* tetragonal Hf₄GaP (space group No. 124): r²SCAN formation energy relative to the convex hull 30 meV per atom, energy of cohesion 6.07 eV/atom, total DOS at the Fermi energy 0.36 per eV per atom, band-structure Sommerfeld coefficient γ_band 5.10 mJ/(mol K²), mass density 12.16 g/cc, SOC-corrected formation energy -0.791 eV/atom
* tetragonal Hf₃Mn₂Pt (space group No. 123): r²SCAN formation energy relative to the convex hull 113 meV per atom, energy of cohesion 5.61 eV/atom, total DOS at the Fermi energy 0.35 per eV per atom, band-structure Sommerfeld coefficient γ_band 4.92 mJ/(mol K²), mass density 14.21 g/cc, SOC-corrected formation energy -0.410 eV/atom
* tetragonal Pt₅InSi (space group No. 123): r²SCAN formation energy relative to the convex hull 0.0 meV per atom, energy of cohesion 5.67 eV/atom, total DOS at the Fermi energy 0.42 per eV per atom, band-structure Sommerfeld coefficient γ_band 6.86 mJ/(mol K²), mass density 16.69 g/cc, SOC-corrected formation energy -0.560 eV/atom
* Ca2MgPtO6 (space group P21/c): r²SCAN phonon entropy at 50 K 9 J/(mol K), phonon entropy at 100 K 42 J/(mol K), phonon entropy at 200 K 122 J/(mol K), phonon entropy at 298 K 193 J/(mol K), phonon entropy at 600 K 346 J/(mol K), phonon entropy at 1000 K 468 J/(mol K)
* double perovskite Eu₂HoTaO₆: r²SCAN constant-volume heat capacity at 50 K 51 J/(mol K), constant-volume heat capacity at 100 K 108 J/(mol K), constant-volume heat capacity at 200 K 175 J/(mol K), constant-volume heat capacity at 298 K 206 J/(mol K), constant-volume heat capacity at 600 K 236 J/(mol K), constant-volume heat capacity at 1000 K 245 J/(mol K)
* triclinic Cu₉Se₈ (space group No. 1): r²SCAN formation energy relative to the convex hull 20 meV per atom, energy of cohesion 3.43 eV/atom, total DOS at the Fermi energy 0.75 per eV per atom, band-structure Sommerfeld coefficient γ_band 29.9 mJ/(mol K²), mass density 6.02 g/cc
* monoclinic Hf₂TiNi₂Pd₂As₄ (space group No. 6): r²SCAN formation energy relative to the convex hull 20 meV per atom, energy of cohesion 5.01 eV/atom, total DOS at the Fermi energy 0.14 per eV per atom, band-structure Sommerfeld coefficient γ_band 3.7 mJ/(mol K²), mass density 9.51 g/cc, SOC-corrected formation energy -0.789 eV/atom
* tetragonal LaRuSi₃ (space group No. 107): PBEsol with the coupling to phonons Sommerfeld coefficient 6.69 mJ/(mol K²); vs measured: Sommerfeld coefficient = 6.5 mJ/(mol K²) (at a low temperature, by relaxation calorimetry, on a polycrystal)